First-principles data

GdSc₀.₂₅Al₀.₇₅O₃ [Pnma], random mixed crystal by r²SCAN -> mixing energy 22.7 meV per atom, ΔH_mix/[x(1 − x)] 0.604 eV per shared site, net spin magnetization 0.00 μB/atom, density 7.19 g/cm^3, relative volume deviation from Vegard's law 0.6 %
AuTeI3 [P1] by r2SCAN+rVV10 -> ΔE_hull 91 meV per atom, cohesion energy 2.16 eV atom⁻¹, density 6.09 g/cm^3, energy of formation including the spin-orbit interaction -0.001 eV atom⁻¹
Mg₂Rh₃ [C2/m] by r²SCAN -> DOS at E_F 0.51 per eV per atom
Nd(SO4)(OH) [P21/c], Zr on Nd's site by r2SCAN with HSE06 band edges (remark: 4f levels left out) -> (0/+) thermodynamic transition level above the valence band edge 4.98 eV, (0/+) thermodynamic transition level below the conduction band edge 2.40 eV, (−/0) thermodynamic transition level above the valence band edge 6.63 eV, (−/0) thermodynamic transition level below the conduction band edge 0.75 eV
CaHf(SO₄)₃ [R3c] by r²SCAN -> mean force-constant self-term for Ca 154 N/m, mean force-constant self-term for Hf 400 N/m, mean force-constant self-term for S 1276 N/m, mean force-constant self-term for O 382 N/m
Ti3P-type Nb₃Si [P4₂/n] by revTPSS -> magnetic moment per atom 0.00 μB/atom
Mg₂Cd₄S₄TeSe [Cm] by PBE0-1/3 -> computed E_g 3.56 eV
Ba₂IrN₂ [I4/mmm] by HSE -> largest sphere-integrated Ir moment magnitude 0.29 μ_B
Si (silicon) [P4₃2₁2] by GFN1-xTB (tight binding) -> volume 20.2 Å^3/atom [observed: Si (Fd-3m): volume = 20.02 Å³/atom (diffraction)]
Hf₂PSe₂ [R3̄m], ultrathin sheet, thickness of 3 layers by r2SCAN+D3(BJ) -> cleavage energy E_cl 0.44 J/m^2
SrSF [C2/m] by LDA -> volume 18.2 Å^3/atom
Sr₄PdBi₂Sb₂ [C2/m] by r2SCAN+rVV10 -> Sr-site V_zz 4.76 ×10²¹ V/m², η of the EFG at Sr 0.72, Sr quadrupolar coupling magnitude 35.1 MHz, frequency of the uppermost Sr NQR line 5.60 MHz, Pd-site V_zz -20.6 ×10²¹ V/m², η of the EFG at Pd 0.29
Ni₃Pt₄Zn₂ [C2/m] by r²SCAN -> NN Ni–Ni separation 2.54 Å, minimum nickel–zinc bond distance d_min 2.58 Å, minimum nickel–platinum bond distance d_min 2.60 Å
non-crystalline titanium aluminum oxide (Ti₀.₇₃Al₀.₂₇O₁.₈₆₅) by r2SCAN+rVV10 (remark: a learned potential made the glass; this method failed its lab check; its conductivities tend to be low) -> thermal conductivity (Allen-Feldman, 300 K) 1.30 W/(m K), thermal diffusivity D at T = 300 K 0.490 mm²/s
Rh₂Pt₇ [P3̄1m] by SevenNet-0 (machine-learned potential) (remark: without LO-TO splitting) -> maximum zone-center phonon frequency (no LO-TO splitting) 175 cm-1
MgAs₂ [P2₁/c] by r2SCAN+rVV10 -> electron effective mass at 4° from the c axis 0.18 m₀, CB effective mass m_e* at 4° from the a* direction 0.32 m₀, effective mass of electrons along the crystallographic b axis 0.37 m₀
L12 NiAu₃ [Pm3̄m] by HSE -> formation energy per atom 0.14 eV atom⁻¹
Cr₂MnGaN [Pmm2] by r²SCAN -> formation energy per atom -0.37 eV atom⁻¹
MnCrTe₄ [P2/m] by r2SCAN+rVV10 -> density of states at the Fermi level with spin-orbit coupling 0.29 per eV per atom
CrRh₆Zn₅ [Cmmm] by r2SCAN with spin–orbit coupling -> magnetic anisotropy constant K 0.25 MJ/m³, magneto-crystalline anisotropy energy E_MCA 0.25 meV per magnetic atom, spin magnetisation 0.17 T
Ti₃Pd₄Si₄ [Immm] by r²SCAN -> average Bader volume per Ti atom 11.0 Å3, average Bader volume per Pd atom 18.2 Å3, average Bader volume per Si atom 14.8 Å3
SrOs2Si2 [I4/mmm] by r²SCAN -> volume 18.2 Å^3/atom
Cr₇Sn [I4/mmm] by GGA-PBEsol (remark: doubtful) -> K_0 178 GPa
TiNi₆Al [Pmm2], same cell size and shape as TiCu₆Al by MGGAC -> DOS within ~0.2 eV of E_F 0.931 states/eV per atom